Computed values

lithium magnesium gallium oxide (LiMg3GaO5) [Cm] by DFT-HSE06 → calculated direct band gap 5.89 eV, ρ 4.23 g cm⁻³, energy above the lowest-energy combination of other phases 40 meV/atom
cubic F2Sr [Fm-3m] by DFT (LDA) → volume 15 Å^3/atom [observed: volume 15.54 Å³/atom (diffraction)]
cesium aluminum oxide (Cs3AlO3) [P21/c], gap: G0W0, wavelength: 589, thickness: 500 by an independent-particle absorption spectrum (r²SCAN, shifted to G0W0's gap) → calculated absorption onset relative to the band gap 0.51 eV, 589 nm refractive index 1.74, Δn at 589 nm 0.012
barium strontium titanium oxide (BaSrTi2O6) [P4/mmm], uniaxially strained by +3% along [001] by DFT-PBEsol → calculated band-gap energy 1.7 eV [observed: Ba0.5Sr0.5TiO3 (alloy, Pm-3m): optical gap 3.2 eV (film, spin-coated at 8000 rpm on Si(100), annealed 850 C, reflectance Tauc plot)]
Au3N [Pm-3m] by r²SCAN, of the electrons alone, at long wavelengths → refractive index 3.230, birefringence 0.000
half-Heusler GeIrNb [F-43m] by DFT-r2SCAN → ρ 11.08 g cm⁻³, energy above the lowest-energy combination of other phases -203 meV/atom, cohesive energy Ec 6.52 eV atom⁻¹
manganese iron cobalt boride (MnFe2CoB2) [Cm], biaxially strained by +0.8% in the (001) plane by DFT-r2SCAN → calculated band-gap energy 0.0 eV
intermetallic Na2CdPb [Fm-3m] by DFT-r2SCAN → ρ 5.84 g cm⁻³, energy above the lowest-energy combination of other phases 133 meV/atom, cohesive energy Ec 1.62 eV atom⁻¹, electronic density of states at the Fermi level N(EF) 0.51 per eV per atom
ruthenium silicide (RuSi2) [Fm-3m] by PET-MAD-S 1.6 (machine-learned potential) (remark: without LO-TO splitting) → top zone-centre optical mode 255 cm⁻¹
NiP4Si3 [I-42m], biaxially strained by +2% in the (001) plane by DFT-PBE → volume 18 Å^3/atom [observed: unstrained NiP4Si3 (I-42m): volume 17.22 Å³/atom (diffraction)]
tantalum vanadium phosphide (TaVP) [Pnma] by DFT-PBEsol → ΔEf -0.9 eV atom⁻¹
half-Heusler AuMgSn by PET-OMAD-S (machine-learned potential) → GH 30.89 GPa, Young's modulus E in the Hill approximation 81.08 GPa, c11 104.8 GPa, c12 55.63 GPa, c44 35.99 GPa, polycrystalline Poisson's ratio ν (Hill average) 0.312
zinc-blende BP, biaxially strained by -1.2% in the (001) plane by GW (G0W0 from PBE) → calculated smallest valence-to-conduction band gap at the same k-point 4.263 eV [observed: BP (F-43m): smallest direct gap 4.25 eV (film, photo- and electroreflectance)]
silver calcium lanthanum sulfide (AgCa2LaS4) [Cmmm] by DFT-r2SCAN → ε∞ 5.62, min. optical phonon freq. 23 cm⁻¹, frequency of the highest optical mode at the Γ point (LO–TO splitting included) 316 cm⁻¹, local-mode frequency of silver with the rest of the lattice clamped 33 cm⁻¹
Li2O [Fm-3m], +1% biaxial strain in the (001) plane by rigid-ion Morse (force field) → strain-induced change in total energy 0.855 meV/atom, average in-plane stress (tensile positive) 1.657 GPa
B2FeHV2 [P4/mbm] by DFT-r2SCAN → ρ 6.18 g cm⁻³, cohesive energy Ec 5.31 eV atom⁻¹, electronic density of states at the Fermi level N(EF) 0.373 per eV per atom
1T-NbSe2 by vdW-DF-cx → ρ 6.60 g cm⁻³, energy above the lowest-energy combination of other phases 30 meV/atom, electronic density of states at the Fermi level N(EF) 0.56 per eV per atom [observed: NbSe2 (hexagonal, high-temperature form): density 6.46 g/cm³]
C3H7O3Br [P1] by DFT-r2SCAN → ΔEf -0.4 eV atom⁻¹
tantalum palladium germanide (Ta2PdGe2) [I4/mmm] by DFT-r2SCAN → ρ 11.79 g cm⁻³, cohesive energy Ec 5.34 eV atom⁻¹, electronic density of states at the Fermi level N(EF) 0.926 per eV per atom
nickel vanadium sulfide (Ni3V2S6) [R-3] by DFT-r2SCAN → volume 15 Å^3/atom
ThIr2Zn2 [I4/mmm] by DFT-r2SCAN → ρ 13.53 g cm⁻³, cohesive energy Ec 5.21 eV atom⁻¹, electronic density of states at the Fermi level N(EF) 0.50 per eV per atom
EuHO2 [R3m] by r²SCAN+rVV10 → volume 13 Å^3/atom
niobium iron ruthenium antimonide (Nb2FeRuSb2) [P-4m2] by DFT-PBEsol → volume 18 Å^3/atom
wurtzite ZnO [P63mc], at 8 GPa by B3LYP → calculated smallest valence-to-conduction band gap at the same k-point 3.015 eV [observed: ZnO (P63mc) at ambient pressure: band gap 3.4 eV (298 K)]